crystal	symmetry	system	theory	remark	result	measured
CaHfCl6	P-31c	-	r2SCAN+rVV10	-	effective mass of electrons 6.50 mₑ	-
Au7Pd3Ni	Cm	-	DFT (PBEsol)	-	volume per atom 15.7 Å3/atom	-
Ga4BAs3Sb2	Cm	-	r2SCAN meta-GGA	-	frequency of the lowest Γ-point optical mode (negative values denote imaginary frequencies) 60.61 cm-1	-
amorphous Hf62Si38 oxynitride with 41% N	-	-	r2SCAN+rVV10	a learned potential made the glass; this method failed its lab check; its conductivities tend to be low	600 K thermal conductivity by the Allen-Feldman (AF) method 0.861 W/mK	-
MoNb2O8	P1	-	HSE06 hybrid DFT	-	calculated minimum direct energy gap 3.79 eV	-
Hf5MnRu4	P4/mmm	-	r2SCAN meta-GGA	-	Curie temperature TC 45 K; mean-field ordering temperature 70 K; Curie-Weiss temperature θCW 70 K; magnon bandwidth W 240 meV	-
WAlO4	C2/m	conduction electrons	r2SCAN+U+SOC	-	Seebeck coefficient (1e+18 cm⁻³ doping, 900 K) -822 uV/K; Seebeck coefficient (1e+19 cm⁻³ doping, 900 K) -623 uV/K; Seebeck coefficient (1e+20 cm⁻³ doping, 900 K) -425 uV/K; Seebeck coefficient (1e+21 cm⁻³ doping, 900 K) -226 uV/K	-
Ag2SiSe2Te	Cmc21	-	r2SCAN meta-GGA	doubtful	Tr(κL)/3 at 300 K 0.492 W/mK; direction-averaged lattice contribution to the thermal conductivity at 300 K with every element isotopically pure 0.496 W/mK	-
Cr6ZrGe6	P6/mmm	-2.25% uniaxial strain along [0001]	DFT (PBEsol)	-	volume per atom 13.4 Å3/atom	-
indium niobate (InNbO4)	I41/a	-	MACE-MPA-0 (machine-learned potential)	-	volume per atom 12.0 Å3/atom	InNbO4 (P2/c): volume = 11.96 Å³/atom (diffraction)
HgCd4SSe4	R3m	-	PET-OMat-S (machine-learned potential)	-	frequency of the lowest Γ-point optical mode (negative values denote imaginary frequencies) 20.86 cm-1	-
AlGa5Mg2	Pbam	-	r2SCAN meta-GGA	-	mean net atomic charge of Mg from Bader analysis 1.58 e; mean net atomic charge of Ga from Bader analysis -0.69 e; mean net atomic charge of Al from Bader analysis 0.29 e	-